First-principles data

Compound	Space group	System	Theory	Average volume per atom [Å³/atom]	experimental value
Lu2OSeF2	R-3m	-	DFT (r2SCAN)	14.7	-
K2PbSe2O8	R-3m	-	r²SCAN-L	15.3	-
Cr23C6	Fm-3m	-	DFT (r2SCAN)	10.6	volume 10.41 Å³/atom (diffraction)
MoP3O9	Cc	-	r²SCAN+U	13.1	volume 12.89 Å³/atom (diffraction)
IF3	Cmc21	-	rVV10	17.3	-
Pd5Ag2Te	I4mm	-1.2% uniaxial strain along [001]	DFT (r2SCAN)	16.6	-
RbO2	Immm	-	DFT (r2SCAN)	19.6	RbO2 (I4/mmm): volume 21.23 Å³/atom (diffraction)
Sc2AsTe2	R-3m	-	rev-vdW-DF2	25.7	-
MAX-phase Cr2AlC	-	-	vdW-DF-cx	10.9	-
rock salt GaTe	Fm-3m	-	r²SCAN+D3(BJ)	24.4	GaTe (C2/m): volume 29.94 Å³/atom (diffraction)
InAl4As2Sb3	Cm	+2% uniaxial strain along [010]	hybrid DFT (HSE06)	27.8	-
C2Cl4N3P	Cmcm	+0.5% equibiaxial strain in (001)	rVV10	19.2	-
TaNbSe3	P21/m	disordered solid solution	DFT (r2SCAN)	20.6	-
BeMnSe2	I-42d	-	DFT (r2SCAN)	20.7	-
beta-UO2(SO4)	-	-	DFT (r2SCAN)	15.5	volume 15.08 Å³/atom (diffraction)
HfTi5	P-62m	-	DFT (r2SCAN)	18.2	-
ordered Zr0.25Ti0.75Si	Cm	uniaxial [100] strain of +2%	hybrid DFT (HSE06)	15.5	-
Ti2WB6	R-3m	-	PET-OMat-S (machine-learned potential)	8.6	-
TiTaRu4GaGe	P4/mmm	-	hybrid DFT (HSE06)	14.0	-
Cs2USe4	I4/mmm	-	r²SCAN+D4	37.6	-
NaHf4TiCo5Sb4Te2	P3m1	-	DFT (r2SCAN)	19.6	-
MgMnV2O6	Cm	-	r²SCAN+U	14.4	-
Sc5SiSeS3	Cm	-	PET-MAD-S 1.6 (machine-learned potential)	18.9	-
Ga2S2Se	I41md	-	PET-MAD-S 1.6 (machine-learned potential)	24.8	-